CaAg2Au8 in C2/m | r2SCAN | V/N: 18.2 Å³/atom
ZrW2O7 in Pc | r²SCAN+rVV10 | V/N: 11.5 Å³/atom
BeSO4 (beryllium sulfate) in I-4 | B3LYP | V/N: 12.4 Å³/atom; vs measured: volume 11.59 Å³/atom (diffraction)
Sc2CdZn in Fm-3m | r2SCAN | V/N: 20.2 Å³/atom
Bi2CuAlS5 in Pmm2 | r²SCAN+rVV10 | V/N: 21.8 Å³/atom
Y2SiAs in Cmcm | r2SCAN | V/N: 23.4 Å³/atom
ZnBe3Se4 in P3m1 | r²SCAN+rVV10 | V/N: 18.4 Å³/atom
Mg3NbRh4 in I4/mmm | r2SCAN | V/N: 15.0 Å³/atom
CaBeGe2As4 in I-4 | B3LYP | V/N: 25.1 Å³/atom
BaGa6 in P4/mmm | HSEsol | V/N: 21.5 Å³/atom
CsH2N in Cm, +1% biaxial strain in the (100) plane | PBEsol | V/N: 18.3 Å³/atom
TaSi in I41md | HISS | V/N: 16.7 Å³/atom
Ni2Rh6Pd in C2/m | r2SCAN | V/N: 13.3 Å³/atom
L12 Fe3Pt in Pm-3m, +1.2% biaxial strain in the (110) plane | MEAM (force field) | V/N: 12.8 Å³/atom; vs measured: unstrained Fe3Pt (Pm-3m): volume 12.97 Å³/atom (diffraction)
In3Ga2Al2P7 in R3m | r2SCAN | V/N: 22.6 Å³/atom
Li11AgZr4Nb4Te8O48 in P1 | r²SCANh | V/N: 11.1 Å³/atom
Ga4Ir5SiO20 in Cmmm | r2SCAN | V/N: 10.2 Å³/atom
KBiSn2O6 in P4mm | PBEsol | V/N: 13.7 Å³/atom
Mg2HfIn in C2/m | HSE12s | V/N: 21.2 Å³/atom
ZrTa2C in P63/mmc | PBEsol | V/N: 15.8 Å³/atom
InGe2SbTe5 in P3m1, no spin | r²SCAN+rVV10 | V/N: 29.8 Å³/atom
Na7BiSn2O10 in C2 | r²SCAN+rVV10 | V/N: 12.2 Å³/atom
Ba2BiVN4 in P4mm, at 8 GPa | PET-OMat-S (machine-learned potential) | V/N: 17.1 Å³/atom
NdSeS in P21/c | r2SCAN | V/N: 23.4 Å³/atom
ordered PtTe0.5Se0.5 in R3m | r²SCAN+rVV10 | V/N: 21.2 Å³/atom
VFe4Ni15 in P4/mmm | r2SCAN | V/N: 10.9 Å³/atom
InAlPSb in Pmm2 | LDA | V/N: 26.2 Å³/atom
zinc-blende CuCl in F-43m | vdW-DF2 | V/N: 22.1 Å³/atom; vs measured: volume 19.90 Å³/atom (diffraction)
Ti2FeIr2PdAl2 in P-4m2, -2% biaxial strain in the (001) plane | HSE12s (remark: doubtful) | V/N: 14.0 Å³/atom
Mo4C in P21 | r2SCAN | V/N: 13.8 Å³/atom
DyPaN2Se in I4mm | r2SCAN | V/N: 18.3 Å³/atom
Pb2SnSiSb4 in I-4 | TM | V/N: 27.0 Å³/atom